face-centered cubic titanium (Ti)
functional: GGA-PBEsol
average linear CTE at room temperature: 8.010 10⁻⁶/K
thermodynamic Grüneisen parameter γth at room temperature: 1.110
Cp at room temperature: 25.05 J/(mol K)
entropy (298.15 K): 34.74 J/(mol K)
experimental value: Ti (P63/mmc): linear thermal expansion coefficient 8.9 10⁻⁶/K (273 to 373 K), Grüneisen parameter 1.18, standard entropy 30.72 J/(mol K) (298 K); Ti (hcp, P63/mmc): heat capacity 26 J/(mol K)

rock-salt ScP in Fm-3m
functional: GGA-PBEsol
average linear CTE at room temperature: 9.228 10⁻⁶/K
thermodynamic Grüneisen parameter γth at room temperature: 1.431
Cp at room temperature: 44.68 J/(mol K)
entropy (298.15 K): 46.38 J/(mol K)

half-Heusler NbRuSb in F4̄3m
functional: GGA-PBEsol
average linear CTE at room temperature: 5.866 10⁻⁶/K
thermodynamic Grüneisen parameter γth at room temperature: 1.622
Cp at room temperature: 70.41 J/(mol K)
entropy (298.15 K): 90.99 J/(mol K)

Ca₃PbTe₄ in Pm3̄m
functional: PET-OMAD-S (machine-learned potential)
average linear CTE at room temperature: 18.46 10⁻⁶/K
thermodynamic Grüneisen parameter γth at room temperature: 1.722
Cp at room temperature: 200.00 J/(mol K)
entropy (298.15 K): 355.20 J/(mol K)

ordered Ba₀.₂₅Sr₀.₇₅F₂ in Pm3̄m
functional: PET-OMAD-S (machine-learned potential)
average linear CTE at room temperature: 19.37 10⁻⁶/K
thermodynamic Grüneisen parameter γth at room temperature: 1.730
Cp at room temperature: 70.80 J/(mol K)
entropy (298.15 K): 87.27 J/(mol K)

rock-salt YAs in Fm-3m
functional: PET-OMAD-S (machine-learned potential)
average linear CTE at room temperature: 8.870 10⁻⁶/K
thermodynamic Grüneisen parameter γth at room temperature: 1.364
Cp at room temperature: 48.10 J/(mol K)
entropy (298.15 K): 68.22 J/(mol K)

altaite (lead telluride) (PbTe)
functional: GGA-PBEsol
average linear CTE at room temperature: 18.71 10⁻⁶/K
thermodynamic Grüneisen parameter γth at room temperature: 2.087
Cp at room temperature: 51.10 J/(mol K)
entropy (298.15 K): 109.04 J/(mol K)
experimental value: linear thermal expansion coefficient 20 10⁻⁶/K (rock-salt, 300 K), Grüneisen parameter 2.03 (rocksalt, X-ray diffraction), heat capacity 50.5 J/(mol K) (298 K), standard entropy 110 J/(mol K) (298 K)

BeZnSe₂ in P4̄m2
functional: LDA
average linear CTE at room temperature: 6.977 10⁻⁶/K
thermodynamic Grüneisen parameter γth at room temperature: 0.854
Cp at room temperature: 87.56 J/(mol K)
entropy (298.15 K): 113.16 J/(mol K)

2H-aluminum phosphide (AlP)
functional: PET-OMAD-S (machine-learned potential)
average linear CTE at room temperature: 2.689 10⁻⁶/K
thermodynamic Grüneisen parameter γth at room temperature: 0.395
Cp at room temperature: 41.52 J/(mol K)
entropy (298.15 K): 43.74 J/(mol K)
experimental value: AlP (F-43m): linear thermal expansion coefficient 4.5 10⁻⁶/K (300 K), heat capacity 42.14 J/(mol K) (300 K, handbook value); AlP (zincblende, F-43m): standard entropy 47.3 J/(mol K) (298.15 K)

B2 ScCu in Pm3̄m
functional: GGA-PBEsol
average linear CTE at room temperature: 13.14 10⁻⁶/K
thermodynamic Grüneisen parameter γth at room temperature: 1.580
Cp at room temperature: 49.54 J/(mol K)
entropy (298.15 K): 74.68 J/(mol K)

ScTi2B6 in R-3m
functional: GGA-PBEsol
average linear CTE at room temperature: 4.966 10⁻⁶/K
thermodynamic Grüneisen parameter γth at room temperature: 1.262
Cp at room temperature: 135.99 J/(mol K)
entropy (298.15 K): 86.580 J/(mol K)

3C-silver (Ag)
functional: PET-OMAD-S (machine-learned potential)
average linear CTE at room temperature: 17.08 10⁻⁶/K
thermodynamic Grüneisen parameter γth at room temperature: 2.377
Cp at room temperature: 25.13 J/(mol K)
entropy (298.15 K): 40.63 J/(mol K)
experimental value: linear thermal expansion coefficient 19.5 10⁻⁶/K (273 to 373 K, mean, from total elongation 0-100 °C), Grüneisen parameter 2.4 (fcc, 298 K, from expansion, compressibility and heat capacity), heat capacity 25.4 J/(mol K) (298.15 K, evaluated compilation), standard entropy 42.55 J/(mol K) (native silver, 298 K)

B2 YAu in Pm3̄m
functional: PET-OMAD-S (machine-learned potential)
average linear CTE at room temperature: 14.96 10⁻⁶/K
thermodynamic Grüneisen parameter γth at room temperature: 2.195
Cp at room temperature: 50.42 J/(mol K)
entropy (298.15 K): 100.24 J/(mol K)

rock salt lead selenide (PbSe) in Fm3̄m, P = 8 GPa
functional: PET-OMAD-S (machine-learned potential)
average linear CTE at room temperature: 11.39 10⁻⁶/K
thermodynamic Grüneisen parameter γth at room temperature: 1.797
Cp at room temperature: 49.64 J/(mol K)
entropy (298.15 K): 92.84 J/(mol K)
experimental value: PbSe (Fm-3m) at ambient pressure: linear thermal expansion coefficient 19.4 10⁻⁶/K (295 K), standard entropy 106.7 J/(mol K) (single crystal, 298 K, recalculated from 673-873 K data, electrochemical cell); PbSe (NaCl type, Fm-3m) at ambient pressure: Grüneisen parameter 1.65, heat capacity 50.3 J/(mol K) (300 K)

rock-salt RbBr in Fm-3m
functional: GGA-PBE
average linear CTE at room temperature: 43.84 10⁻⁶/K
thermodynamic Grüneisen parameter γth at room temperature: 1.646
Cp at room temperature: 52.68 J/(mol K)
entropy (298.15 K): 111.50 J/(mol K)
experimental value: linear thermal expansion coefficient 36.98 10⁻⁶/K (rock-salt, single crystal, 270 K, interferometry), Grüneisen parameter 1.43 (NaCl structure, 298 K, thermal expansion data), heat capacity 12.68 cal/(mol K) (298 K), standard entropy 108.3 J/(mol K) (298.2 K, heat capacity integration)

ordered Mo₀.₂₅W₀.₇₅ in Fm3̄m
functional: GGA-PBEsol
average linear CTE at room temperature: 4.578 10⁻⁶/K
thermodynamic Grüneisen parameter γth at room temperature: 1.706
Cp at room temperature: 24.04 J/(mol K)
entropy (298.15 K): 31.80 J/(mol K)